DFT results

GeSi₂N₄ (Cc), -2% biaxial strain in the (001) plane
functional: PET-OMAD-S (machine-learned potential)
total energy per atom referenced to zero strain: 13.01 meV per atom
half-trace of the in-plane stress tensor (compression negative): -10.43 GPa

LiAlGe (I41md)
functional: PBE+D3(BJ)
E_form: -0.01 eV/atom

TaSbS₂ (P6̄m2)
functional: PET-OMat-S (machine-learned potential)
E_form: -0.77 eV/atom

Ba₂LaUO₆ (Fm3̄m)
functional: r2SCAN+U
max. atomic moment: 0.89 μ_B
saturation magnetization: 0.00 T
ferromagnetic stabilization energy relative to the lowest competing magnetic order: -1 meV per magnetic atom

LaOsN (P42/mmc)
functional: r2SCAN
remark: the magnetic order is undecided
net spin moment: 0.05 μ_B/atom

Li₇Mg (P6̄m2)
functional: PBEsol
average DOS within approximately ±0.4 eV of the Fermi level: 0.457 states/eV per atom
maximum zone-centre vibrational frequency of the computational cell: 321.3 cm⁻¹
ΔE_mix vs. P63/mmc Mg and P63/mmc Li: -15.51 meV per atom

B3 AlP, neutral Al on the P site (AlP), 32-atom cell
functional: r2SCAN
cell spin magnetic moment: 2 μ_B
largest on-site spin moment: 0.210 μ_B

TaNbCN (P6̄), +2% uniaxial strain along [0001], other dimensions held
functional: r2SCAN
computed band-gap energy: 0.00 eV

MgHgS2 (P-4m2), -2% uniaxial strain along [001]
functional: MS2
conduction-band effective mass: 0.18 m_e

tetragonal SrC₂
functional: PBE
cell volume per atom: 19.2 A^3/atom
measured: volume = 19.09 Å³/atom (diffraction)

chalcopyrite LiGaTe₂ (I4̄2d)
functional: PBEsol
cell volume per atom: 29.4 A^3/atom

Sn3Sb2Te3 (P4/mmm)
functional: r2SCAN
solar absorptance α_s (flat surface): 24 %
−Re(ε)/Im(ε) at a wavelength of 633 nm: 0.79
reflectance at 633 nm: 76 %
visible light transmittance of a film 10 nm thick: 14 %
variation of reflectance R with polarisation at 633 nm: 4 points
mean imaginary relative permittivity ε″ due to interband transitions in the 800–2500 nm range: 92.0

LiInO2 (I41/amd), -1% biaxial strain in the (001) plane
functional: PBEsol
cell volume per atom: 10.9 A^3/atom

LuSF (Pnma), temperature: 300
functional: Boltzmann equation in r2SCAN
directionally averaged lattice contribution to the thermal conductivity at 300 K (DFT, r2SCAN): 4.12 W/m·K

KNaSn (P63/mmc)
functional: PBEsol
ρ: 3.22 g/cm^3
total density of states (TDOS) at E_F: 0.60 per eV per atom

Ruddlesden-Popper Ba₂PbO₄, compare: elements
functional: RPBE
V_0 (RPBE): 18.92 A^3/atom
ΔE_f (RPBE): -1.811 eV/atom
measured: volume = 17.44 Å³/atom (diffraction)

Li₄BaCd (P3̄m1)
functional: r2SCAN+rVV10
ρ: 2.70 g/cm^3
formation energy with respect to competing phases: 35 meV per atom
cohesion energy: 1.75 eV/atom
total density of states (TDOS) at E_F: 0.66 per eV per atom

Ti₂AlCu (P4mm), on the lattice of Ti2RuCu
functional: PBE
remark: doubtful: the average over energy may be far from the value at the Fermi level itself, and can even change the other way
average DOS within approximately ±0.2 eV of the Fermi level: 1.000 states/eV per atom

Cs₂LiPtCl₆ (P4/mmm)
functional: r2SCAN+rVV10
ρ: 4.34 g/cm^3
formation energy with respect to competing phases: 45 meV per atom
cohesion energy: 3.41 eV/atom

Sr₅I₂O₁₂ (P1)
functional: PBE
ρ: 4.84 g/cm^3
formation energy with respect to competing phases: -167 meV per atom
cohesion energy: 4.36 eV/atom

NaCuTe (P4/nmm)
functional: r2SCAN+rVV10
ρ: 5.37 g/cm^3
formation energy with respect to competing phases: 30 meV per atom
cohesion energy: 3.16 eV/atom

ferroelectric NaNO₂
functional: r2SCAN
cell volume per atom: 12.9 A^3/atom
measured: volume = 13.00 Å³/atom (30 K, diffraction)

Ti₃InGe (Pm3̄m)
functional: PBEsol
ρ: 5.422 g/cm^3
⟨d_NN⟩: 2.525 Å
unit-cell edge length a: 4.663 Å
avg. NN distance at the Ge site (6 neighbors): 2.331 Å

MoPt₃ (Pmmn), compare: mixture
functional: BEEF-vdW
DFT formation energy E_form (BEEF-vdW): -0.257 eV/atom
BEEF-vdW ensemble standard deviation of the formation energy: 0.088 eV/atom
spread of ΔE = E − E(competing-phase mixture): 6 meV per atom
share of ensemble functionals that energetically favor it over the mixture of competing phases: 0.0 %

Cs₄AuBi₃ (P2₁)
functional: r2SCAN+rVV10
net spin moment: 0.00 μ_B/atom

KNaAu₃In (R3m)
functional: r2SCAN
ρ: 9.28 g/cm^3
formation energy with respect to competing phases: 60 meV per atom
cohesion energy: 2.77 eV/atom
total density of states (TDOS) at E_F: 0.27 per eV per atom

Be (P6₃/mmc), at 2.5 GPa
functional: PBEsol
volumetric change: -1.926 %

hcp Sc (P6₃/mmc), at 6 GPa
functional: r2SCAN
average DOS within approximately ±0.2 eV of the Fermi level: 1.626 states/eV per atom
average v_F: 2.853 10⁵ m/s

B2SeS2 (P1)
functional: r2SCAN+rVV10
ρ: 2.48 g/cm^3
cohesion energy: 4.64 eV/atom

SiGe (P3m1)
functional: PBEsol
arithmetic mean of the Voigt and Reuss shear moduli: 57.16 GPa
isotropic Young's modulus in the Voigt–Reuss–Hill (VRH) scheme: 138.9 GPa
elastic stiffness c11: 166.0 GPa
elastic stiffness c12: 44.28 GPa
elastic stiffness c13: 34.19 GPa

NbHfCN (P4/mmm)
functional: PET-OMat-S (machine-learned potential)
frequency of the lowest Γ-point optical mode (negative values denote imaginary frequencies): 158.4 cm⁻¹

CdI₂ (110) surface (P2₁/c)
functional: r2SCAN+rVV10
remark: perhaps lowered by a distortion
surface formation energy: 0.13 J/m²